Simulation summary

- GdRh in Pm-3m, No. 221: r2SCAN+rVV10 volume 20.2 Å³ per atom [experimental value: volume 20.27 Å³/atom (diffraction)]
- Cu8Al2Ge in C2/m, No. 12: r2SCAN quadrupole coupling size (Ge) 7.36 MHz, highest NQR line (Ge) 1.20 MHz